Computed values

The (1 1 0) face of monoclinic BaCu8FIn7O15 [Cm] was studied in r2SCAN meta-GGA (remark: may be polar), where its surface energy γ equals 0.90 J/m2. Within r²SCAN+D3(BJ), hexagonal B2Br3I3 [P-6] (at 1 GPa) is found to have a computed min. direct gap of 2.966 eV. Within r2SCAN meta-GGA, V2MoAl [P42/mmc] is found to have a V/N of 14.2 A^3/atom. Within r2SCAN meta-GGA, CaRh3Cu2 [P6/mmm] is found to have an enthalpy of formation of -0.14 eV atom⁻¹. Within r²SCAN+SOC, holes in trigonal AlO6ScTe [P-31c] is found to have a thermopower at 900 K for a doping level of 1e+18 cm⁻³ of 898 uV/K, a thermopower at 900 K for a doping level of 1e+19 cm⁻³ of 700 uV/K, a thermopower at 900 K for a doping level of 1e+20 cm⁻³ of 501 uV/K and a thermopower at 900 K for a doping level of 1e+21 cm⁻³ of 303 uV/K. monoclinic Mg2O8Te3 [C2/c] was studied in r²SCAN shifted to the HSE06 gap, where its refractive index at 589 nm in a direction 35° from the a axis equals 1.93, its index of refraction for b-polarized light (589 nm) equals 1.96 and its n(589 nm) at 26° from c equals 2.09. BaCa3O4 [Cmmm] (at 3 GPa) was studied in r2SCAN meta-GGA, where its computed min. direct gap equals 3.216 eV. In experiments on In2S3 (beta, I41/amd), the highest zone-centre phonon is 368 cm⁻¹ (300 K, Raman). Within r2SCAN meta-GGA, In2S3 [Fddd] (remark: without LO-TO splitting) is found to have a highest optical phonon frequency at Γ of 308 cm⁻¹.